{"formula": "Pnma GeSe (100)/P2₁2₁2₁ BaSiO₃ (001) interface", "xc": "r2SCAN+rVV10", "interfacial work of separation [J m⁻²]": 0.58, "shortest distance across the interface [angstrom]": 2.00, "interface dipole [eV]": 1.55}
{"formula": "TlSe-type thallium indium selenide", "xc": "PET-OMAD-S (machine-learned potential)", "G_Hill [GPa]": 14.76, "Young's modulus E in the Hill approximation [GPa]": 37.69, "elastic stiffness coefficient c11 [GPa]": 46.01, "elastic stiffness coefficient c12 [GPa]": 17.44, "elastic stiffness coefficient c13 [GPa]": 13.78, "elastic stiffness coefficient c33 [GPa]": 75.69, "lab value": "C11 = 42.11 GPa (single crystal, ultrasonic pulse-echo overlap), C12 = 12.59 GPa (single crystal, ultrasonic pulse-echo overlap), C13 = 8.93 GPa (single crystal, ultrasonic pulse-echo overlap), C33 = 83.54 GPa (single crystal, ultrasonic pulse-echo overlap)"}
{"formula": "Br2 O1 U1", "sg": "Cm, monoclinic", "xc": "r2SCAN+rVV10 shifted to the HSE06 gap", "refractive index along c* at a wavelength of 589 nm": 2.17, "real part of the refractive index for E ∥ b at 589 nm": 2.42, "real part of the refractive index for E ∥ a at 589 nm": 2.67}
{"formula": "TlCu3Se2", "sg": "C2/m", "xc": "r²SCAN", "ΔH_f [eV atom⁻¹]": -0.2}